rhombohedral U5C2S2 in No. 166 by r2SCAN meta-GGA -> crystallographic density Dx 12.78 g/cm³, cohesive energy (E_coh) 6.18 eV atom⁻¹, D(EF) 0.88 per eV per atom
monoclinic SnCuO2 in No. 8, 2D slab, 1L by MACE-MPA-0 (machine-learned potential) (remark: doubtful: it includes the strain energy of another functional's geometry) -> energy of cleavage 0.26 J/m^2
PtIn2 in Fm-3m, (111) surface by RPBE -> RPBE adsorption energy of COOH -0.19 eV, RPBE adsorption energy of HCOO -0.71 eV, difference in adsorption energies ΔΔE_ads(COOH − HCOO) at the RPBE level 0.52 eV
tetragonal SrCu2Si2 in No. 139 by r2SCAN meta-GGA -> crystallographic density Dx 5.21 g/cm³, cohesive energy (E_coh) 4.16 eV atom⁻¹, D(EF) 0.31 per eV per atom
Sr3SnN in Pm-3m by r²SCAN+rVV10 (remark: the magnetic order is undecided) -> total magnetic moment per atom 0.08 μB per atom
ZrCo2SiC in Cmcm by r2SCAN meta-GGA -> total magnetic moment per atom 0.00 μB per atom
SrC6 in P63/mmc by r2SCAN meta-GGA -> rigidity modulus 96 GPa, tensile modulus 235 GPa
rhombohedral NaYSe2 in No. 166, -2.4% (0001) biaxial strain by PBEsol on HSE06 bands with spin–orbit coupling -> isotropic average of the electron mobility at T = 300 K 43.05 cm2/V·s, 300 K electron mobility averaged within the strain plane 47.58 cm2/V·s, electron mobility μe normal to the strain plane at 300 K 33.98 cm2/V·s, direction-averaged hole drift mobility at 300 K 39.63 cm2/V·s, average μh in the strain plane at 300 K 53.87 cm2/V·s, hole mobility μh normal to the plane of strain at 300 K 11.16 cm2/V·s
B2 MgAg, at 15 GPa by r2SCAN meta-GGA -> average volume per atom 15.5 Å³/atom; vs lab value: MgAg (Pm-3m) at ambient pressure: volume 16.85 Å³/atom (diffraction)
tetragonal lutetium oxychloride in No. 129 by HSE06 hybrid DFT -> average volume per atom 18.7 Å³/atom
hcp Ag in P63/mmc, +1% uniaxial strain along [1-100] by SCC-DFTB (tight binding) -> lowest ω_opt(Γ) (< 0 if imaginary) 39.01 1/cm
ScAu4 in I4/m by r2SCAN meta-GGA -> total magnetic moment per atom 0.00 μB per atom